First-principles data

Ca3 Sn2 Zn4 (C2/m, monoclinic) was studied in r2SCAN, where its mean atoms-in-molecules (AIM) charge on Ca equals 1.37 e, its mean atoms-in-molecules (AIM) charge on Zn equals -0.44 e and its mean atoms-in-molecules (AIM) charge on Sn equals -1.17 e.
oxovanadium(V) phosphate (P4/n, tetragonal) was studied in r2SCAN+rVV10, where its exfoliation energy equals 32.5 meV/Å^2, its E_exf per atom equals 84 meV per atom, its monolayer ionization energy equals 8.96 eV and its electron affinity (EA) of a single layer equals 6.31 eV.
Within r2SCAN+rVV10, Cs3 Pu1 S3 (P-1, triclinic) is found to have a total magnetic moment per atom of 0.00 μB/atom.
P1 Pt1 Ru1 (F-43m, cubic) ((110) biaxial strain, ε = -1%) was studied in r2SCAN, where its electronic density of states near the Fermi level (within about 0.2 eV) equals 0.324 states/eV per atom, its Fermi-surface average of vF equals 8.911 10⁵ m/s, its elastic strain energy equals 3.447 meV per atom and its direction-averaged in-plane stress σip (positive for tension) equals -3.896 GPa.
hexagonal close-packed lutecium was studied in PET-OMat-S (machine-learned potential), where its atomic volume equals 29.5 Å³ per atom. Experimentally, it has a volume of 29.50 Å³/atom (diffraction).
C4H12Br4FeP (F-43m, cubic) was studied in r2SCAN+D3(BJ), where its total magnetic moment per atom equals 0.23 μB/atom.
The neutral point defect Se_W (site 2 of 3) in Nb1 S1 Se7 W3 (Pm, monoclinic) (24-atom cell, chemical potentials of the pure elements) was studied in SevenNet-l3i5 (machine-learned potential) (remark: doubtful: it includes the strain energy of another functional's geometry), where its defect formation enthalpy ΔHf equals 4.06 eV.
Ge1 O4 Si1 (I-4, tetragonal) was studied in HSE06+BSE, where its EB of the lowest-lying direct exciton equals 1.457 eV, its lowest optically allowed excitonic transition energy equals 5.982 eV and its n(589 nm) with excitonic effects equals 1.611.
Within HSE06, TaZrCrMo3 (R3m) (on the lattice of HfZrCrMo3) is found to have a calculated band gap Eg of 0.00 eV.
Within r2SCAN+rVV10, Cl6 Li1 Rb2 Sc1 (Fm-3m, cubic) is found to have a calculated band gap Eg of 4.23 eV.
Ni1 S2 Se3 Y6 (C2/m, monoclinic) was studied in r2SCAN, where its unscreened plasma energy of the conduction electrons equals 1.73 eV, its minimum unscreened plasma energy over polarizations equals 1.60 eV, its lowest plasmon energy equals 16.64 eV, its αs (opaque sample) equals 59 %, its visible light transmittance of a 10 nm film equals 57 % and its spectral width of the hyperbolic regime equals 0.00 eV.
Within HSE06+D3, skutterudite cobalt triantimonide is found to have a calculated band gap Eg of 0.75 eV. When it is measured, the band gap is 0.03 eV (skutterudite, ultraviolet photoemission spectroscopy).